Calculated properties

We ran HSE on K3CdB5O10 [P21/c] (remark: it relaxed far from the starting structure) and found that its calculated band gap is 5.4 eV. When potassium vanadium sulfide (KV2S3) [Cmcm] is calculated with HSE, the calculated band gap is 0.7 eV. We ran DFT-LDA on SnSbSe2 [P21/m] ((001) biaxial strain, ε = -1%) and found that its calculated band gap is 0.0 eV. We ran evGW0@r²SCAN on GaAl4As4Sb [Imm2] and found that its calculated band gap is 1.8 eV. We ran r²SCAN on the (110) facet of hafnium titanium aluminum nitride (HfTi2AlN) [Cmcm] (8.9 Å thin film) and found that its calculated band gap is 0.0 eV. We ran BLYP on AgBiP2Se6 [R-3] (remark: it relaxed far from the starting structure) and found that its calculated band gap is 1.3 eV. In experiments on it, the band gap is 1.44 eV (single crystal, optical transmission). We ran RS-DDH on strontium calcium magnesium selenide (SrCaMgSe3) [C2/c] and found that its calculated band gap is 3.5 eV. When silver scandium telluride (AgSc5Te8) [F-43m] is calculated with HSE, the calculated band gap is 1.4 eV. We ran PBEsol+DMFT on VTa5Pt2 intermetallic [P-4m2] and found that its calculated band gap is 0.0 eV. When yttrium scandium iron oxide (Y5ScFe2O2) [Amm2] (with the lattice vectors of Y5ScGa2O2) is calculated with HSE, the calculated band gap is 0.0 eV. When tin cadmium selenide (Sn4CdSe5) [I4] (with the lattice vectors of Sn4GeSe5) is calculated with WC, the calculated band gap is 0.0 eV. When Zn(H2PO4)2·2H2O [P21/c] is calculated with GW (G0W0@r²SCAN), the calculated band gap is 8.7 eV. We ran HSE on LaOBr [P4/nmm] and found that its calculated band gap is 5.3 eV. When it is measured, the optical gap is 5.35 eV (powder, diffuse reflectance edge). We ran HSE on SrInTaO5 [C2/c] and found that its calculated band gap is 4.4 eV. We ran HSE on K3La2BiS6 [C2/m] and found that its calculated band gap is 3.6 eV. We ran HSE on barium manganese palladium oxide (Ba2MnPdO6) [R-3m] and found that its calculated band gap is 1.7 eV. We ran OFR2 on ordered TiW0.5Mo0.5Cr [C2/m] and found that its calculated band gap is 0.0 eV. When strontium molybdenum iron phosphide (SrMoFeP2) [I-4m2] (spin spiral, turn angle 120°) is calculated with HSE, the calculated band gap is 0.0 eV. When KPH4 [Cmcm] is calculated with HSE, the calculated band gap is 3.1 eV. When Ba2ZnGa5 intermetallic [Cmcm] is calculated with r²SCAN, the calculated band gap is 0.0 eV. When Y2TeSe2 [Immm] is calculated with HSE, the calculated band gap is 2.1 eV. We ran HSE on WOCl3 [Cmcm] and found that its calculated band gap is 0.0 eV. We ran GW (G0W0@r²SCAN) on HgP2 [Pna21] and found that its calculated band gap is 1.8 eV. When NaGeAs3 [P21/m] is calculated with HSE, the calculated band gap is 0.8 eV.